Simulation summary

Compound & Symmetry & Case & Functional & Remark & Cell volume per atom [Å3/atom] & experiment \\
\hline
NiPbNa$_2$O$_4$ & P2/m & - & r2SCAN+U & - & 11.9 & - \\
Au$_3$Ca$_2$Sr$_2$ & R$\bar{3}$m & - & r²SCAN & - & 29.1 & - \\
Al$_4$MoW$_2$Ge$_2$ & C2 & - & r²SCAN & - & 15.0 & - \\
InSr & Pm$\bar{3}$m & - & r²SCAN & - & 33.4 & - \\
SnAuIn & F$\bar{4}$3m & - & r2SCAN+rVV10 & - & 24.0 & - \\
RuCrTe$_3$ & C2/m & - & r2SCAN+rVV10 & - & 23.0 & - \\
ordered BaMg$_2$Zn$_{0.5}$Cd$_{0.5}$Au & P4mm & 2:2 superlattice & SevenNet-0 (machine-learned potential) & doubtful: it relaxed to a cell whose proportions differ from the given one's by over 8% & 27.4 & - \\
Cd$_{15}$Mg$_2$K$_2$ & R$\bar{3}$m & - & r²SCAN & - & 24.0 & - \\
Ca4GeTe5 & I4 & - & GGA-PBEsol & - & 30.3 & - \\
Heusler GaFeNi$_2$ & - & - & r²SCAN & - & 11.6 & - \\
dicobalt boride (Co$_2$B) & I4/mcm & - & B3LYP & - & 8.9 & volume 8.85 Å³/atom (diffraction) \\
Hf$_2$GeN$_4$ & I$\bar{4}$2d & under uniaxial strain of -2.4% in the [001] direction & r2SCAN+D3(BJ)-ATM+SOC & - & 12.5 & - \\
orthorhombic TaMoGe2Si2 & Amm2, #38 & - & PET-MAD-S 1.6 (machine-learned potential) & - & 14.6 & - \\
rhombohedral Rb2LiGa3F12 & R-3m, #166 & - & r²SCAN & - & 14.4 & - \\
Au$_5$Pm$_3$ & P$\bar{6}$2m & - & r²SCAN & - & 23.4 & - \\
NiMnF6 & R-3 & - & r2SCAN+U & - & 11.5 & - \\